Formula, Space group, Case, Method, Remark, Result, experiment
BaN2Si, "P-6m2, no. 187", lattice fixed to that of PbSiN2, r2SCAN+rVV10, -, computed band gap 0.0 eV, "unstrained BaN2Si (Cmce): optical gap = 4.1 eV (roughly, at an unstated temperature)"
α-SnO, P4/nmm, "sheet, 1 layer", DFT (LDA), -, cleavage energy 0.6 J/m2, -
silver gold fluoride AgAuF4, "I4/mcm, no. 140", -, r2SCAN+rVV10, -, net magnetic moment 0.0 μB/atom, -
TlAgS, Pnma, -, optB86b-vdW, -, computed band gap 0.7 eV, -
layered perovskite F4MgRb2, -, -, DFT-r2SCAN, -, net magnetic moment 0.0 μB/atom, -
zirconium beryllium arsenide ZrBe2As, "P4/nmm, no. 129", -, DFT-r2SCAN, -, net magnetic moment 0.0 μB/atom, -
rubidium silver oxide RbAgO, "I4/mmm, no. 139", -0.5% equibiaxial strain in (001), DFT-PBE, doubtful, hole mass (harmonic mean over directions) 3.613 m_e, -
Al3As2Ga5N3Sb3, "P3m1, no. 156", -, SevenNet-0 (machine-learned potential), -, volume 21 Å³/atom, -